First-principles data

Within PBEsol, Na3TeF in Pm-3m (+3.6% uniaxial strain along [111]) (remark: without LO-TO splitting) is found to have a highest phonon wavenumber at q = 0 (without LO–TO splitting) of 225 1/cm.
Hg4PbSe2Te3 in R3m was studied in MACE-MPA-0 (machine-learned potential) (remark: without LO-TO splitting), where its highest phonon wavenumber at q = 0 (without LO–TO splitting) equals 139 1/cm.
IrPt2 in P-3m1 was studied in r2SCAN (remark: without LO-TO splitting), where its highest phonon wavenumber at q = 0 (without LO–TO splitting) equals 172 1/cm.
Within r2SCAN, Li2GeO3 in Cc (remark: without LO-TO splitting) is found to have a highest phonon wavenumber at q = 0 (without LO–TO splitting) of 798 1/cm.
Within PBEsol, Sc2PSb in P63/mmc (remark: without LO-TO splitting) is found to have a highest phonon wavenumber at q = 0 (without LO–TO splitting) of 316 1/cm.
Within PET-MAD, harmonic, on a structure that the potential relaxed and DFT didn't, Cu3N in Pm-3m (remark: without LO-TO splitting) is found to have a highest phonon wavenumber at q = 0 (without LO–TO splitting) of 681 1/cm. In experiments on Cu3N (cubic anti-ReO3, Pm-3m), the highest zone-centre phonon is 629.1 cm⁻¹ (film, FTIR reflectivity and transmissivity).
Within r²SCAN+U, Rb2Pd3US6 in Fmmm (remark: without LO-TO splitting) is found to have a highest phonon wavenumber at q = 0 (without LO–TO splitting) of 348 1/cm.
ordered Hg0.25Zn0.75Se0.75Te0.25 in Pmm2 was studied in Stillinger-Weber (force field) (remark: without LO-TO splitting), where its highest phonon wavenumber at q = 0 (without LO–TO splitting) equals 318 1/cm.
Within r²SCAN+U, Rb3CeF6 in Fm-3m (remark: has imaginary modes; without LO-TO splitting) is found to have a highest phonon wavenumber at q = 0 (without LO–TO splitting) of 483 1/cm.
Within r²SCAN+rVV10, As2Se3 in R-3m (remark: without LO-TO splitting) is found to have a highest phonon wavenumber at q = 0 (without LO–TO splitting) of 256 1/cm.
Hf2V2C3N in Pmmm was studied in PET-OMAD-S (machine-learned potential) (remark: without LO-TO splitting), where its highest phonon wavenumber at q = 0 (without LO–TO splitting) equals 801 1/cm.
Within vdW-DF2, YPdP in P63/mmc (remark: without LO-TO splitting) is found to have a highest phonon wavenumber at q = 0 (without LO–TO splitting) of 266 1/cm.
spinel Ni2GeO4 (12 GPa) was studied in PET-OMat-S (machine-learned potential) (remark: without LO-TO splitting), where its highest phonon wavenumber at q = 0 (without LO–TO splitting) equals 769 1/cm.
Si(SO4)2 in C2/m was studied in r²SCAN+rVV10 (remark: without LO-TO splitting), where its highest phonon wavenumber at q = 0 (without LO–TO splitting) equals 1402 1/cm.
NaRb2TlBr6 in R-3 was studied in PBEsol (remark: without LO-TO splitting), where its highest phonon wavenumber at q = 0 (without LO–TO splitting) equals 161 1/cm.
BaZnS2 in Pnma was studied in r²SCAN+rVV10 (remark: without LO-TO splitting), where its highest phonon wavenumber at q = 0 (without LO–TO splitting) equals 385 1/cm.